First-principles data

chalcopyrite SnZnSb$_{2}$, p-type conduction by r2SCAN + spin-orbit coupling (remark: The undoped crystal's own electrons and holes change the coefficient by 10 μV/K or more up to 10¹⁸ per cm³ at 300 K, up to 10¹⁹ at 600 K and up to 10²⁰ at 900 K, and the second set's often at heavier doping and lower temperature too. Those values, of which some even have their sign reversed, hang on the gap, and on giving electrons and holes the same relaxation time. r2SCAN usually makes a gap too narrow) -> maximum PF/τ at 300 K 3.7 ×10¹⁰ W/(m K² s), maximum PF/τ at 600 K 14 ×10¹⁰ W/(m K² s), maximum PF/τ at 900 K 30 ×10¹⁰ W/(m K² s)
BeSr$_{2}$Si$_{2}$O$_{7}$ [P4$_{2}$/mnm, #136] by r²SCAN -> total magnetic moment per atom 0.00 Bohr magnetons per atom
C$_{13}$H$_{9}$Cu$_{2}$N$_{3}$O$_{4}$ [Pc, #7] by r2SCAN+rVV10 shifted to the HSE06 gap -> RI (long-wavelength limit) 1.87, high-frequency dielectric constant 3.50, RI at 589 nm 1.95, optical anisotropy Δn in the long-wavelength limit 0.162, optical anisotropy Δn (589 nm) 0.187, Abbe number 12
FeMgO$_{3}$ [R$\bar{3}$, #148] by r2SCAN+U -> upper limit of the phonon spectrum 657 cm⁻¹, mean vibrational frequency 381 cm⁻¹, Debye temperature from the mean phonon frequency 731 K, maximum phonon gap 6 cm⁻¹, vibrational energy at 0 K 70.9 meV atom⁻¹, specific heat at constant volume at 298 K 0.729 J/(g K)
KOH·4H$_{2}$O [P2$_{1}$/c, #14] by r2SCAN+rVV10 -> calculated minimum vertical gap between the valence and conduction bands 5.45 eV
C$_{2}$H$_{5}$N$_{11}$O$_{2}$ [P$\bar{1}$, #2], under 4.5 GPa pressure by r2SCAN+D3(BJ) (remark: doubtful) -> hole effective mass (harmonic mean over directions) 6.760 mₑ
ordered GaSb$_{0.125}$As$_{0.875}$(110) slab [F$\bar{4}$3m, #216], top layer Ga$_{4}$As$_{4}$, then Ga$_{4}$SbAs$_{3}$, from the bulk band edges by HSE06 -> E$_{vac}$ − E$_{VBM}$ 5.13 eV
ZnLaAs$_{2}$ [P4/nmm, #129] by r²SCAN -> Re(ε) at 633 nm 6.4, imaginary part of the dielectric constant at a wavelength of 633 nm 5.7
Ti$_{2}$HfSiC$_{4}$ [P3m1, #156], +1.6% biaxial strain parallel to (0001) by HSE06 -> calculated E$_{g}$^dir 1.648 eV
Ti$_{2}$MnZnO$_{6}$ [R3, #146] by r2SCAN+U -> mean onsite force constant of the zinc atoms 123 N/m, mean onsite force constant of the manganese atoms 145 N/m, mean onsite force constant of the titanium atoms 368 N/m, mean onsite force constant of the oxygen atoms 201 N/m
BaSrMo2O8 [I-4m2] by HSE06 -> calculated minimum vertical gap between the valence and conduction bands 5.45 eV, bandgap calculated with spin–orbit coupling (SOC) 5.40 eV; vs observed: BaSrMo2O8 (alloy, I41/a): band gap = 4.71 eV (nanostructure, UV-visible absorption)
Al$_{3}$ZnLa [I$\bar{4}$m2, #119] by r²SCAN -> C$_{abs}$/V of a small sphere in water (400–700 nm) 10 μm²/μm³, C$_{abs}$/V of a small sphere in water (700–1350 nm) 4.2 μm²/μm³
PuCuF$_{6}$ [P$\bar{1}$, #2] by HSE06 -> calculated band gap 3.44 eV
InTeO$_{3}$F [Pnma, #62] by r2SCAN+rVV10 -> bulk modulus 39 GPa
sulvanite NbCu$_{3}$S$_{4}$ by r²SCAN -> ε(0) 6.4
Au$_{2}$RbCs$_{3}$P$_{2}$ [Pm, #6], +3% biaxial strain parallel to (001) by PBEsol -> softest optical mode frequency at q = 0 (negative if unstable) 20.18 cm⁻¹
Hf2Co3 [Cmce] by r²SCAN -> E$_{f}$ -0.22 eV/atom
TiVSbO6 [Pca21] by r2SCAN+U (remark: the magnetic order is undecided) -> largest atom-resolved magnetic moment 1.53 μB, μ_0M_s 0.00 T, E(lowest non-FM order) − E(FM) 0.0 meV per magnetic atom
MgSr$_{2}$Te$_{3}$ [P$\bar{3}$m1, #164] by TASK -> hole effective mass (harmonic mean over directions) 0.437 mₑ
Be$_{2}$GeO$_{4}$ [R$\bar{3}$, #148], temperature: 300 by r²SCAN -> lattice thermal conductivity along the c axis at 300 K (BTE, r2SCAN) 41.08 W/m-K
SnPdMg$_{5}$ [P4/mmm, #123] by BLYP -> atomic volume 22.4 Å³ per atom
Ga$_{3}$Ag$_{2}$Mg [Cmmm, #65] by r²SCAN -> avg. Bader vol. (Mg) 6.3 Å^3, avg. Bader vol. (Ag) 21.1 Å^3, avg. Bader vol. (Ga) 19.2 Å^3
Hf2Zr2WC5 [P63/mmc] by r²SCAN -> bulk modulus 267 GPa
Mg4Pd5Cu [P4/mmm] by MACE-MPA-0 (machine-learned potential) -> atomic volume 15.5 Å³ per atom
Zn$_{2}$IrSr [R3m, #160] by r²SCAN -> N(E$_{F}$) including spin-orbit coupling 0.52 per eV per atom
Ca$_{2}$B$_{2}$O$_{5}$ [P2$_{1}$/c, #14] by r²SCAN -> E$_{f}$ -3.06 eV/atom; vs observed: formation enthalpy = -2734.4 kJ/mol, or -3.1489 eV/atom (298 K)
GaCu$_{3}$Sc$_{2}$ [R$\bar{3}$m, #166] by r²SCAN -> minimum Cu–Ga interatomic distance 2.52 Å, minimum Sc–Cu interatomic distance 2.94 Å
ZnPt$_{2}$Rh [Cmmm, #65] by r²SCAN -> main component V$_{zz}$ of the EFG tensor at Rh 6.92 ×10²¹ V/m², main component V$_{zz}$ of the EFG tensor at Zn 3.01 ×10²¹ V/m², asymmetry parameter of the electric field gradient at Zn 0.20, unsigned quadrupole coupling constant (QCC) of Zn 8.88 MHz, position of the highest-frequency peak in the zinc NQR spectrum 2.64 MHz
GdNaO$_{2}$ [I4$_{1}$/amd, #141] by r2SCAN shifted to the HSE06 gap -> RI (long-wavelength limit) 1.87, high-frequency dielectric constant 3.51, RI at 589 nm 1.91, optical anisotropy Δn in the long-wavelength limit 0.032, optical anisotropy Δn (589 nm) 0.034, Abbe number 37
Ba$_{3}$BPS$_{7}$ [Pnma, #62] by r2SCAN+rVV10 and r2SCAN -> Fröhlich coupling constant α for electrons 3.08, polaron binding energy E$_{pol}$ (electron) 72 meV, electron-polaron mass m$_{pol}$ 1.7 mₑ, effective LO phonon energy ħω_LO 22 meV
CuNbO3 [C2/m], +1% biaxial strain in the (001) plane by MACE-MPA-0+D3(BJ) (machine-learned potential) -> atomic volume 14.0 Å³ per atom; vs observed: unstrained CuNbO3 (C2/m): volume = 13.54 Å³/atom (diffraction)
Al$_{2}$Cu$_{2}$Zr [P4/nmm, #129] by r²SCAN -> worst-axis ρ$_{0λ}$ 13.8 ×10⁻¹⁶ Ω m²